[r2SCAN with spin–orbit coupling] Na2Pt(OH)6 (P-3), electrons: absolute Seebeck coefficient S(T = 300 K) at doping level N = 1e+18 cm⁻³ = -668 μV/K, absolute Seebeck coefficient S(T = 300 K) at doping level N = 1e+19 cm⁻³ = -470 μV/K, absolute Seebeck coefficient S(T = 300 K) at doping level N = 1e+20 cm⁻³ = -274 μV/K, absolute Seebeck coefficient S(T = 300 K) at doping level N = 1e+21 cm⁻³ = -98 μV/K
[r2SCAN shifted to the HSE06 gap] TiSrO₃ (#11): photon energy hν at the 1 per micron onset of direct absorption = 5.94 eV, computed absorption edge offset above E_g = 0.15 eV, photon energy hν at the 10 per micron onset of direct absorption = 5.99 eV, coefficient of direct absorption for 589 nm light = 0.00 per μm, ideal solar cell efficiency η (thickness L = 0.5 μm, direct absorption) = 0.0 %
[rev-vdW-DF2] alpha-Ta2C (P-3m1): mean atomic volume = 13.8 Å3/atom [measured: volume 13.77 Å³/atom (293 K, diffraction)]
[DFT (r2SCAN)] CrVB₄ (#191): magnetic moment per atom = 0.00 μB per atom
[DFT (r2SCAN)] Ir₇RhCr₄ (#2): density of states at the Fermi energy = 0.77 per eV per atom
[DFT (PBEsol)] HfTi3Mo2Pt2 (I4mm): longitudinal wave velocity of the polycrystalline aggregate = 4.826 km/s, polycrystalline transverse sound velocity = 2.245 km/s, Debye temperature from elastic constants = 299.5 K
[DFT (r2SCAN)] NiCu₂S₄ (#74): V_zz at the Ni nucleus = -2.31 ×10²¹ V/m², Ni quadrupolar asymmetry parameter η_Q = 0.29, absolute value of the nuclear quadrupole coupling constant of nickel = 9.05 MHz, max. NQR freq. (Ni) = 4.59 MHz
[r2SCAN+U shifted to the HSE06 gap] GaCoBi₂O₆ (#8): computed absorption edge offset above E_g = 0.26 eV, photon energy hν at the 10 per micron onset of direct absorption = 3.35 eV, coefficient of direct absorption for 589 nm light = 0.00 per μm, ideal solar cell efficiency η (thickness L = 0.5 μm, direct absorption) = 5.0 %
[DFT (r2SCAN)] FeZr₃Sc₃Te₂ (#189): E_f = -0.61 eV/atom
[hybrid DFT (HSE06)] CdKSb (#129), oxygen-on-antimony substitution: trap level E_t − E_v (1+/0) = 0.36 eV, trap depth E_c − E_t (1+/0) = 0.01 eV
[rVV10] Bi₂Se₂Te (#160), sheet, 1 layer: cleavage energy E_cl = 0.43 J/m²
[DFT (PBEsol)] NiZr₂Si₂ (#71): minimum optical phonon frequency ω_min at the Γ point (imaginary modes negative) = 145.3 cm-1
[MACE-MPA-0 (machine-learned potential)] SiSn (Pnnm), (100) surface, 12.0 Å film, hydrogen-capped: surface energy referenced to the bulk and molecular H₂ = 0.439 J/m²
[HSE06 with spin–orbit coupling] Bi2TeI (R-3m): intrinsic S at T = 300 K (DOS scattering model) = -66 μV/K, intrinsic S at T = 600 K (DOS scattering model) = -34 μV/K, intrinsic S at T = 900 K (DOS scattering model) = -12 μV/K
[r2SCAN+rVV10] Pnma MoO₃(100) on a Pa3̄ RuSe₂(100) substrate: work of interfacial separation = 0.472 J/m², minimum distance across the interface d_min = 2.11 Å, dipole potential step across the interface = 1.96 eV
[r2SCAN with spin–orbit coupling] SnP₂S₆ (#146), electrons: absolute Seebeck coefficient S(T = 600 K) at doping level N = 1e+18 cm⁻³ = -619 μV/K, absolute Seebeck coefficient S(T = 600 K) at doping level N = 1e+19 cm⁻³ = -424 μV/K, absolute Seebeck coefficient S(T = 600 K) at doping level N = 1e+20 cm⁻³ = -253 μV/K, absolute Seebeck coefficient S(T = 600 K) at doping level N = 1e+21 cm⁻³ = -114 μV/K
[r2SCAN+U] Mn2Fe3Nb(PO4)6 (R3): nearest-neighbour bond length d(P–O) = 1.51 Å, nearest-neighbour bond length d(Fe–O) = 1.91 Å, nearest-neighbour bond length d(Nb–O) = 1.91 Å, nearest-neighbour bond length d(Mn–O) = 2.17 Å
[DFT (LDA)] BeCd3SeTe3 (Cm): average electron effective mass = 0.08 m0
[DFT (r2SCAN)] ScAg₂YO₄ (#164), at 600 K: median phonon mean free path for heat conduction = 10 nm, median group velocity of heat-carrying phonons = 3.2 km/s, median τ of heat-carrying phonons = 3.4 ps
[r2SCAN+rVV10] Mg₂Cs₃Cl₇ (#139): average on-site force constant of Cs = 35 N/m, average on-site force constant of Mg = 78 N/m, average on-site force constant of Cl = 53 N/m
[r2SCAN+rVV10] interface between Na(110) and ZrO2-terminated BaZrO₃(001): metal–substrate distance = 2.03 Å
[r2SCAN+rVV10 with HSE06 band edges] Zn3BeTe4 (P-43m), interstitial Zn (remark: further charges may be stable): trap level E_t − E_v (2+/1+) = 1.06 eV, trap depth E_c − E_t (2+/1+) = 1.71 eV, trap level E_t − E_v (1+/0) = 1.34 eV, trap depth E_c − E_t (1+/0) = 1.44 eV, trap level E_t − E_v (0/2-) = 2.52 eV, trap depth E_c − E_t (0/2-) = 0.26 eV
[r2SCAN with HSE06 band edges] double perovskite YSr₂SbO₆, magnesium-on-yttrium substitution, in the growth that favours it most: ΔH_f (E_F = E_VBM + E_g/2) = -0.58 eV
[r2SCAN with HSE06 band edges] BaGeTeO6 (P312), F on O's site, in the growth that favours it most (remark: further charges may be stable): defect formation energy at the valence band maximum (q = +1) = -1.99 eV, defect formation energy at the valence band maximum (q = 0) = 1.82 eV, defect formation energy at the valence band maximum (q = -1) = 5.53 eV